Task: estimate the MACE-MPA-0 (machine-learned potential) result for Ag2 Ga1 La4 Pb1 (R-3m) (under uniaxial strain of +2.4% in the [11-20] direction).
Answer: cell volume per atom 29.1 Å^3/atom

Task: estimate the HSE06 result for Au1 C2 Ge1 Hf4 (P-6m2) (ε_biax = +1.5% in the (0001) plane).
Answer: cell volume per atom 16.5 Å^3/atom

Task: estimate the EAM (force field) result for Au1 Pd1 (Fd-3m) (superlattice period 2 + 2).
Answer: cell volume per atom 16.1 Å^3/atom

Q: What does r2SCAN+rVV10 give for In3 Pm1 Te6 Y2 (C2/m)?
A: The cell volume per atom is 33.7 Å^3/atom.

Experimentally, Li1 Rh1 Sn4 (I4/mcm) has a volume of 20.55 Å³/atom (diffraction).
Q: What does r2SCAN give for Li1 Rh1 Sn4 (I4/mcm)?
A: The cell volume per atom is 20.9 Å^3/atom.

Q: What does rev-vdW-DF2 give for Al1 Cl1 Se1 (Pmmn)?
A: The cell volume per atom is 21.7 Å^3/atom.

Q: What does PBEsol give for C5 Mo1 W4 (P-6m2)?
A: The cell volume per atom is 10.3 Å^3/atom.

Task: estimate the r2SCAN result for C1 Nb1 Ti1 (P4/nmm).
Answer: cell volume per atom 13.6 Å^3/atom

Q: What does revTPSS give for Ni3Au2Zn3 (P-4m2) (+0.75% uniaxial strain along [001])?
A: The cell volume per atom is 12.8 Å^3/atom.

Q: What does r2SCAN give for Ga2 Rh3 Ti1 (Cmmm)?
A: The cell volume per atom is 13.9 Å^3/atom.

Q: What does AM05 give for Ge1 Hf2 (I4/mcm)?
A: The cell volume per atom is 18.8 Å^3/atom.

Task: estimate the r2SCAN result for tetragonal barium tungstate (ε_biax = +3% in the (001) plane).
Answer: cell volume per atom 17.3 Å^3/atom